First-principles data

DFT-PBEsol run on L21 TiCu2Al finished: frequency of the lowest Γ-point optical mode (negative values denote imaginary frequencies) = 146.0 cm-1, directionally averaged linear coefficient of thermal expansion (CTE) at 300 K = 11.46 ppm/°C, Grüneisen parameter at 300 K = 1.751, heat capacity at 300 K under constant pressure = 94.56 J/(mol K), S_298.15 = 121.32 J/(mol K)
PBEsol, quasi-harmonic to first order, at constant pressure, with the electrons' part, if any run on La2NiGa10 [I4/mmm] finished: constant-pressure heat capacity at 300 K calculated with PBEsol = 320 J/(mol K)
DFT-PBE run on zinc-blende BP [F-43m] finished: directionally averaged linear coefficient of thermal expansion (CTE) at 300 K = 3.113 ppm/°C, Grüneisen parameter at 300 K = 0.723, heat capacity at 300 K under constant pressure = 29.68 J/(mol K), S_298.15 = 20.04 J/(mol K); vs experiment: linear thermal expansion coefficient = 3.2 10⁻⁶/K (zinc blende, 300 K, single-crystal XRD plus neutron powder diffraction), heat capacity = 29.6 J/(mol K) (cubic), standard entropy = 26.8 J/(mol K) (zincblende, 298.15 K)
PBEsol, quasi-harmonic to first order, at constant pressure, with the electrons' part, if any run on BeS [Pm-3n] finished: constant-pressure heat capacity at 300 K calculated with PBEsol = 37.6 J/(mol K); vs experiment: BeS (F-43m): heat capacity = 7.961 cal/(mol K) (298 K)
r2SCAN+rVV10, harmonic run on BaPtBi [P-6m2] finished: upper edge divided by lower edge of the lowest-frequency gap in the r2SCAN phonon spectrum (set to 1 without a gap) = 1.16, zero-point energy (r2SCAN) = 14.6 meV per atom, harmonic vibrational entropy at 298 K from r2SCAN = 157.5 J/(mol K)
a learned potential, harmonic, on a structure that the potential relaxed and DFT didn't run on Rb2Te9 [C2] finished: upper edge divided by lower edge of the lowest-frequency gap in the phonon spectrum computed with a machine-learning force field (1 without a gap) = 1.06, EZP (ML potential) = 15.3 meV per atom, vibrational entropy at 298 K from a machine-learning potential = 565 J/(mol K)
PET-MAD, harmonic (on a structure that the potential relaxed and DFT didn't) run on HgBe3Te4 [I-42m] finished: upper edge divided by lower edge of the lowest-frequency gap in the phonon spectrum computed with a machine-learning force field (1 without a gap) = 2.13, EZP (ML potential) = 40.1 meV per atom, vibrational entropy at 298 K from a machine-learning potential = 267.2 J/(mol K), harmonic phonon heat capacity at 298 K calculated with a machine-learned potential = 176.8 J/(mol K)
PET-MAD, anharmonic (SCPH), at 300 K, on a structure that the potential relaxed and DFT didn't run on Rb2CaSnPo4 [I-42m], temperature: 300 finished: MLIP-based SCPH volume V at T = 300 K = 41.59 Å³/atom, vibrational entropy at 300 K from SCPH with a machine-learning potential = 430.4 J/(mol K)
PBEsol, quasi-harmonic to first order, at constant pressure, with the electrons' part, if any run on LiMoN2 [R3m] finished: constant-pressure heat capacity at 300 K calculated with PBEsol = 79.2 J/(mol K)
r2SCAN, harmonic run on ScCuBe4 [Cmmm] finished: upper edge divided by lower edge of the lowest-frequency gap in the r2SCAN phonon spectrum (set to 1 without a gap) = 1.04, zero-point energy (r2SCAN) = 70.7 meV per atom, harmonic vibrational entropy at 298 K from r2SCAN = 98.4 J/(mol K)
a learned potential, quasi-harmonic to first order, at constant pressure, on a structure that the potential relaxed and DFT didn't run on Na2CrF4 [P21/c] finished: Cp at 300 K (MLIP) = 160.3 J/(mol K)
r2SCAN, harmonic, at constant volume run on ThAu2Al2 [I4/mmm], element: Au finished: r2SCAN harmonic phonon heat capacity at 298 K = 117.0 J/(mol K)
a learned potential, harmonic, on a structure that the potential relaxed and DFT didn't run on BaNiGeN [P4/nmm], element: N finished: upper edge divided by lower edge of the lowest-frequency gap in the phonon spectrum computed with a machine-learning force field (1 without a gap) = 1.84, EZP (ML potential) = 38.4 meV per atom, vibrational entropy at 298 K from a machine-learning potential = 127.2 J/(mol K), MLIP-predicted mean nitrogen phonon frequency = 374 cm-1, MLIP-predicted per-axis RMS thermal displacement of N atoms at 298 K = 0.101 Å
DFT-PBEsol run on Heusler LuPd2Sn finished: frequency of the lowest Γ-point optical mode (negative values denote imaginary frequencies) = 78.54 cm-1, directionally averaged linear coefficient of thermal expansion (CTE) at 300 K = 15.96 ppm/°C, Grüneisen parameter at 300 K = 2.816, heat capacity at 300 K under constant pressure = 102.84 J/(mol K), S_298.15 = 183.80 J/(mol K)
a learned potential, harmonic, at constant volume, on a structure that the potential relaxed and DFT didn't run on LiCa2SiN3 [C2/c] finished: harmonic phonon heat capacity at 298 K calculated with a machine-learned potential = 127.4 J/(mol K)
PBEsol, harmonic run on YUAs2 [R-3m] finished: ω_upper/ω_lower for the first phonon band gap (PBEsol, 1 if none) = 1.04, ZPE (PBEsol) = 27.8 meV per atom, vibrational contribution to the entropy at T = 298 K from DFT-PBEsol = 142.4 J/(mol K), PBEsol harmonic phonon heat capacity CV at 298 K = 95.2 J/(mol K)